Simulation summary

Compound  Space group  Case  Method  Remark  Result  expt.
tetragonal NbP (niobium phosphide)  I4₁md  external pressure of 12 GPa  DFT-PBEsol  -  bulk modulus K 252 GPa  NbP (I41md) at ambient pressure: bulk modulus = 207 GPa (synchrotron XRD in a diamond anvil cell)
cubic BeMoO₄ (beryllium molybdate)  F-43m  -  DFT (LDA)  -  atomic volume 19.0 A^3/atom  -
tetragonal RbTeTl  P4/nmm  -  r²SCAN+rVV10  -  total magnetic moment per atom 0.00 Bohr magnetons per atom  -
triclinic CuMnO₃  P-1  -  DFT-r2SCAN  -  total magnetic moment per atom 0.40 Bohr magnetons per atom  -
tetragonal ordered Mg₀.₅Hg₀.₅S  P-4m2  -  DFT-PBEsol  -  elastic-constant Debye temperature TD 210.9 K  -
monoclinic Ba(OH)₂·H₂O  Pm  -  DFT-r2SCAN  -  mass density 3.73 g/cm^3; decomposition energy (negative if stable) 24 meV/atom; cohesive energy Ec 4.08 eV per atom  Ba(OH)2(H2O) (phase not stated): density = 3.743 g/cm³ (powder, relative density)
orthorhombic LaI₃ (lanthanum iodide)  Cmcm  -  DFT-HSE06  -  computed band-gap energy 2.73 eV  band gap = 3.3 eV
monoclinic HgTe (mercury telluride)  C2/c  -  DFT-r2SCAN  -  mass density 8.14 g/cm^3; decomposition energy (negative if stable) 64 meV/atom; cohesive energy Ec 1.50 eV per atom  HgTe (F-43m): density = 8.08 g/cm³ (single crystal, 298 K), cohesive energy = 1.6 eV per atom (298 K)
monoclinic AsBr₂H  P2₁  -  DFT-HSE06  -  computed smallest direct band-gap energy Eg,dir 3.58 eV  -
trigonal CHfN₂Zr₂  P-3m1  -  PET-OMat-S (machine-learned potential)  without LO-TO splitting  highest optical phonon frequency at Γ 589 1/cm  -
Cu3Au-type HfRh₃  -  -  DFT-r2SCAN  -  electron-phonon coupling constant λ 0.373; electron mean free path (EMFP) at room temperature 7.946 nm  -
LiReO4  P2/c  -  DFT-r2SCAN  -  mean effective mass m* of the heavier charge carrier 3.34 m_0; heavier-to-lighter carrier mean effective mass ratio 1.77  -
monoclinic LiNa₉O₆Rb₂  Pm  -  DFT-r2SCAN  -  atomic volume 14.8 A^3/atom  -
MgO  Fm-3m  -  GW (G0W0 from PBE)  -  computed band-gap energy 7.16 eV  band gap = 7.8 eV (direct)
Li4NbSe2Br3  P-6m2  -  HSE06+D3  -  atomic volume 17.5 A^3/atom  -
tetragonal In₄Sn  I4/m  -  DFT-PBEsol  -  computed band-gap energy 0.00 eV  -